DFT results

Task: estimate the r2SCAN+rVV10 result for rhombohedral Ra2N (radium nitride) (space group #166).
Answer: V/N 38.1 Å³ per atom

Q: What does DFT (r2SCAN) give for orthorhombic Cu-In-Sn compound Cu2InSn (space group #38)?
A: The V/N is 17.8 Å³ per atom.

Q: What does r2SCAN+rVV10 give for triclinic C17H12Cl2N2O2Pb (space group #2)?
A: The V/N is 11.5 Å³ per atom.

Q: What does MACE-MPA-0 (machine-learned potential) give for Ba2TiNbO6 (space group Fm-3m) (at 4 GPa)?
A: The V/N is 13.5 Å³ per atom.

Task: estimate the DFT (r2SCAN) result for orthorhombic BaGa2Ge2 (barium gallium germanide) (space group #63).
Answer: V/N 24.2 Å³ per atom

Task: estimate the r2SCAN+rVV10 result for monoclinic Ag1 Br1 I2 Rb4 (space group #10).
Answer: V/N 45.6 Å³ per atom

Q: What does DFT (r2SCAN) give for RbCdSbBr3Cl3 (space group P1) (+0.8% uniaxial strain along [100])?
A: The V/N is 35.4 Å³ per atom.

Q: What does MACE-MPA-0 (machine-learned potential) give for Hg2Zn5S5Se2 (space group R3m) (-0.8% biaxial strain in the (0001) plane)?
A: The V/N is 22.8 Å³ per atom.

Task: estimate the DFT (r2SCAN) result for trigonal In1 La1 O6 Te1 (space group #163).
Answer: V/N 14.4 Å³ per atom

Task: estimate the DFT (PBEsol) result for rhombohedral In2PbBr6 (indium lead bromide) (space group #146).
Answer: V/N 32.7 Å³ per atom

Task: estimate the PET-OMat-S (machine-learned potential) result for Ga3AlPSb3 (space group Cm) (-2% biaxial strain in the (010) plane).
Answer: V/N 26.8 Å³ per atom

Task: estimate the hybrid DFT (HSE06) result for stannite Cu2HgGeS4.
Answer: V/N 20.2 Å³ per atom
When it is measured, the volume is 19.84 Å³/atom (diffraction).

Q: What does BLYP give for trigonal Hg1 Se2 Te2 Zn3 (space group #156) (under uniaxial strain of +3% in the [11-20] direction)?
A: The V/N is 30.7 Å³ per atom.

Task: estimate the r2SCAN+rVV10 result for trigonal Re2 S7 Se1 Sn2 (space group #156).
Answer: V/N 21.6 Å³ per atom

Task: estimate the DFT (r2SCAN) result for orthorhombic La2MnGe4 (lanthanum manganese germanide) (space group #38).
Answer: V/N 22.9 Å³ per atom

Q: What does DFT (r2SCAN) give for fluorite-type lanthanum dihydride (space group #225)?
A: The V/N is 15.2 Å³ per atom.
As measured, it has a volume of 15.17 Å³/atom (diffraction).

Task: estimate the DFT (LDA) result for BaAg2As2 (space group I4/mmm) (at 4 GPa).
Answer: V/N 21.0 Å³ per atom
Experiment gives BaAg2As2 (I4/mmm) at ambient pressure a volume of 23.02 Å³/atom (295 K, diffraction).

Q: What does DFT (r2SCAN) give for hexagonal Zr-Cu-In compound Zr3Cu2In3 (space group #189)?
A: The V/N is 19.6 Å³ per atom.

Task: estimate the r2SCAN+U+rVV10 result for tetragonal K2CoBr5 (potassium cobalt bromide) (space group #107).
Answer: V/N 31.7 Å³ per atom

Task: estimate the DFT (PBEsol) result for Tl2RuCl2Br4 (space group C2/m) (-2.25% biaxial strain in the (010) plane).
Answer: V/N 26.4 Å³ per atom

Q: What does MACE-MPA-0 (machine-learned potential) give for hexagonal Y6FeSb2 (yttrium iron antimonide) (space group #189)?
A: The V/N is 27.0 Å³ per atom.
As measured, Y6FeSb2 (P-62m) has a volume of 26.85 Å³/atom (diffraction).

Task: estimate the DFT (r2SCAN) result for monoclinic Pd2InAs (palladium indium arsenide) (space group #14).
Answer: V/N 17.9 Å³ per atom

Task: estimate the PET-MAD-S 1.6 (machine-learned potential) result for tetragonal Cd3WN4 (cadmium tungsten nitride) (space group #121).
Answer: V/N 15.3 Å³ per atom

Q: What does DFT (r2SCAN) give for tetragonal Ca-La-Ga compound CaLa2Ga3 (space group #123)?
A: The V/N is 26.0 Å³ per atom.